Calculated properties

formula & space group & case & method & remark & result & expt. \\
\hline
ordered In$_{0.5}$Al$_{0.5}$N & R$\bar{3}$m, no. 166 & +2% biaxial strain parallel to (0001) & PBEsol on HSE06 bands+SOC & - & spherically averaged electron mobility μ$_n$ (300 K) 1189 cm²/(V s); average electron mobility μ$_e$ parallel to the strain plane at 300 K 1164 cm²/(V s); electron mobility perpendicular to the strained plane at 300 K 1239 cm²/(V s); μ$_p$ at 300 K (isotropic average) 61.46 cm²/(V s); mean mobility of holes parallel to the strained plane at 300 K 44.19 cm²/(V s); μ$_p$ normal to the strained plane at 300 K 96.01 cm²/(V s) & - \\
zincblende cadmium selenide & F$\bar{4}$3m, no. 216 & -0.8% uniaxial strain parallel to [001] & PBEsol on HSE06 bands+SOC & - & spherically averaged electron mobility μ$_n$ (300 K) 751.0 cm²/(V s); electron mobility μ$_e$ in the loading direction at T = 300 K 751.4 cm²/(V s); average μ$_e$ perpendicular to the stress direction at T = 300 K 750.7 cm²/(V s); μ$_p$ at 300 K (isotropic average) 50.88 cm²/(V s); hole mobility parallel to the applied stress at 300 K 55.41 cm²/(V s); average hole mobility perpendicular to the stress at 300 K 48.61 cm²/(V s) & unstrained CdSe (zincblende, F-43m): hole mobility 10 cm²/(V s) (intrinsic); unstrained CdSe (β, F-43m): electron mobility 500 cm²/(V s) (single crystal, 300 K, largest measured, nearly pure) \\
zinc-blende ZnSe & F-43m & - & PBEsol on HSE06 bands+SOC & - & spherically averaged electron mobility μ$_n$ (300 K) 797.0 cm²/(V s); electron mobility μ$_e$ in the loading direction at T = 300 K 797.0 cm²/(V s); average μ$_e$ perpendicular to the stress direction at T = 300 K 797.0 cm²/(V s); μ$_p$ at 300 K (isotropic average) 77.33 cm²/(V s); hole mobility parallel to the applied stress at 300 K 77.33 cm²/(V s); average hole mobility perpendicular to the stress at 300 K 77.33 cm²/(V s) & electron mobility 0.054 m²/(V s) (300 K, Hall mobility, highest value), hole mobility 28 cm²/(V s) (298 K) \\
GeSiC2 & P-4m2 & +2% biaxial strain in the (100) plane & PBEsol on HSE06 bands+SOC & doubtful & spherically averaged electron mobility μ$_n$ (300 K) 1121 cm²/(V s); average electron mobility μ$_e$ parallel to the strain plane at 300 K 1242 cm²/(V s); electron mobility perpendicular to the strained plane at 300 K 878.6 cm²/(V s); μ$_p$ at 300 K (isotropic average) 463.0 cm²/(V s); mean mobility of holes parallel to the strained plane at 300 K 212.1 cm²/(V s); μ$_p$ normal to the strained plane at 300 K 964.9 cm²/(V s) & - \\
3C-SiC & F-43m & +1% uniaxial strain along [001] & PBEsol on HSE06 bands+SOC & - & spherically averaged electron mobility μ$_n$ (300 K) 2238 cm²/(V s); electron mobility μ$_e$ in the loading direction at T = 300 K 2917 cm²/(V s); average μ$_e$ perpendicular to the stress direction at T = 300 K 1899 cm²/(V s); μ$_p$ at 300 K (isotropic average) 223.2 cm²/(V s); hole mobility parallel to the applied stress at 300 K 201.4 cm²/(V s); average hole mobility perpendicular to the stress at 300 K 234.2 cm²/(V s) & SiC (3C, F-43m): hole mobility 100 cm²/(V s) (298 K, low doping); unstrained SiC (F-43m): electron mobility 800 cm²/(V s) (295 K, Hall mobility) \\
AlBP$_2$ & P$\bar{4}$m2, no. 115 & - & PBEsol on HSE06 bands+SOC & - & spherically averaged electron mobility μ$_n$ (300 K) 248.7 cm²/(V s); basal-plane component of the electron mobility tensor at 300 K 219.0 cm²/(V s); electron mobility (∥ c, 300 K) 308.0 cm²/(V s); average electron mobility μ$_e$ parallel to the strain plane at 300 K 263.5 cm²/(V s); electron mobility perpendicular to the strained plane at 300 K 219.0 cm²/(V s); μ$_p$ at 300 K (isotropic average) 399.6 cm²/(V s) & - \\
wurtzite indium(III) nitride & P6$_3$mc, no. 186 & +0.5% uniaxial strain parallel to [0001] & PBEsol on HSE06 bands+SOC & doubtful: the result may have an error that comes from the set-up or the analysis & spherically averaged electron mobility μ$_n$ (300 K) 5398 cm²/(V s); electron mobility μ$_e$ in the loading direction at T = 300 K 5317 cm²/(V s); average μ$_e$ perpendicular to the stress direction at T = 300 K 5438 cm²/(V s) & unstrained InN (wurtzite, P63mc): electron mobility 3200 cm²/(V s) \\
zinc(II) oxide & F$\bar{4}$3m, no. 216 & - & PBEsol on HSE06 bands+SOC & - & spherically averaged electron mobility μ$_n$ (300 K) 310.1 cm²/(V s); electron mobility μ$_e$ in the loading direction at T = 300 K 310.1 cm²/(V s); average μ$_e$ perpendicular to the stress direction at T = 300 K 310.1 cm²/(V s) & ZnO (adamantine, P63mc): electron mobility 200 cm²/(V s) (300 K, Hall mobility) \\
B2AsSb & R3m & -1.5% uniaxial strain along [0001] & PBEsol on HSE06 bands+SOC & - & spherically averaged electron mobility μ$_n$ (300 K) 539.1 cm²/(V s); electron mobility μ$_e$ in the loading direction at T = 300 K 449.5 cm²/(V s); average μ$_e$ perpendicular to the stress direction at T = 300 K 584.0 cm²/(V s); μ$_p$ at 300 K (isotropic average) 2637 cm²/(V s); hole mobility parallel to the applied stress at 300 K 1170 cm²/(V s); average hole mobility perpendicular to the stress at 300 K 3371 cm²/(V s) & - \\
ordered AlP$_{0.5}$Sb$_{0.5}$ & P$\bar{4}$m2, no. 115 & +2% uniaxial strain parallel to [100] & PBEsol on HSE06 bands+SOC & doubtful & spherically averaged electron mobility μ$_n$ (300 K) 851.4 cm²/(V s); average μ$_e$ perpendicular to the stress direction at T = 300 K 757.5 cm²/(V s); μ$_p$ at 300 K (isotropic average) 493.5 cm²/(V s); hole mobility parallel to the applied stress at 300 K 211.9 cm²/(V s); average hole mobility perpendicular to the stress at 300 K 634.3 cm²/(V s) & - \\
Sc$_2$GaN$_3$ & I4/mmm, no. 139 & - & PBEsol on HSE06 bands+SOC & - & spherically averaged electron mobility μ$_n$ (300 K) 235.0 cm²/(V s); basal-plane component of the electron mobility tensor at 300 K 342.4 cm²/(V s); electron mobility (∥ c, 300 K) 20.01 cm²/(V s); out-of-plane (c-axis) hole mobility at 300 K 96.09 cm²/(V s) & - \\
ordered Ga$_{0.5}$Al$_{0.5}$N & R3m, no. 160 & -0.8% biaxial strain parallel to (0001) & PBEsol on HSE06 bands+SOC & - & spherically averaged electron mobility μ$_n$ (300 K) 1216 cm²/(V s); average electron mobility μ$_e$ parallel to the strain plane at 300 K 1173 cm²/(V s); electron mobility perpendicular to the strained plane at 300 K 1303 cm²/(V s); μ$_p$ at 300 K (isotropic average) 60.99 cm²/(V s); mean mobility of holes parallel to the strained plane at 300 K 83.85 cm²/(V s); μ$_p$ normal to the strained plane at 300 K 15.27 cm²/(V s) & Ga0.5Al0.5N (alloy, P63mc): electron mobility 74 cm²/(V s) (film, 4.4e+18 carriers per cm³, n-type, Si-In co-doped); Ga0.5Al0.5N (alloy, wurtzite, P63mc): hole mobility 2.7 cm²/(V s) (film, 2.2e+17 carriers per cm³, p-type, Mg-doped, on AlN/sapphire template) \\
ScGaAl$_2$N$_4$ & P$\bar{4}$2m, no. 111 & +2.4% biaxial strain parallel to (001) & PBEsol on HSE06 bands+SOC & - & spherically averaged electron mobility μ$_n$ (300 K) 793.3 cm²/(V s); average electron mobility μ$_e$ parallel to the strain plane at 300 K 763.6 cm²/(V s); electron mobility perpendicular to the strained plane at 300 K 852.6 cm²/(V s) & - \\
ordered Ga$_{0.5}$Al$_{0.5}$P & P3m1, no. 156 & +2% biaxial strain parallel to (0001) & PBEsol on HSE06 bands+SOC & - & spherically averaged electron mobility μ$_n$ (300 K) 1277 cm²/(V s); average electron mobility μ$_e$ parallel to the strain plane at 300 K 1662 cm²/(V s); electron mobility perpendicular to the strained plane at 300 K 506.3 cm²/(V s); μ$_p$ at 300 K (isotropic average) 143.0 cm²/(V s); mean mobility of holes parallel to the strained plane at 300 K 115.4 cm²/(V s); μ$_p$ normal to the strained plane at 300 K 198.2 cm²/(V s) & - \\
cubic indium(III) phosphide & F$\bar{4}$3m, no. 216 & at 1 GPa & PBEsol on HSE06 bands+SOC & - & spherically averaged electron mobility μ$_n$ (300 K) 3528 cm²/(V s); μ$_p$ at 300 K (isotropic average) 177.6 cm²/(V s) & InP (F-43m) at ambient pressure: electron mobility 5400 cm²/(V s) (300 K, handbook's upper value for pure samples), hole mobility 150 cm²/(V s) (low-field) \\
ordered Sc$_{0.5}$In$_{0.5}$N & R3m, no. 160 & +0.75% uniaxial strain parallel to [11$\bar{2}$0] & PBEsol on HSE06 bands+SOC & - & spherically averaged electron mobility μ$_n$ (300 K) 805.3 cm²/(V s); electron mobility μ$_e$ in the loading direction at T = 300 K 922.3 cm²/(V s); average μ$_e$ perpendicular to the stress direction at T = 300 K 746.8 cm²/(V s); μ$_p$ at 300 K (isotropic average) 34.38 cm²/(V s); hole mobility parallel to the applied stress at 300 K 31.42 cm²/(V s); average hole mobility perpendicular to the stress at 300 K 35.85 cm²/(V s) & - \\
ordered Sc$_{0.5}$Al$_{0.5}$N & R3m, no. 160 & +1.6% uniaxial strain parallel to [1$\bar{1}$00] & PBEsol on HSE06 bands+SOC & - & spherically averaged electron mobility μ$_n$ (300 K) 47.85 cm²/(V s); electron mobility μ$_e$ in the loading direction at T = 300 K 32.41 cm²/(V s); average μ$_e$ perpendicular to the stress direction at T = 300 K 55.57 cm²/(V s) & - \\
KYS2 & R-3m & - & PBEsol on HSE06 bands+SOC & - & spherically averaged electron mobility μ$_n$ (300 K) 35.23 cm²/(V s); basal-plane component of the electron mobility tensor at 300 K 38.83 cm²/(V s); electron mobility (∥ c, 300 K) 28.04 cm²/(V s) & - \\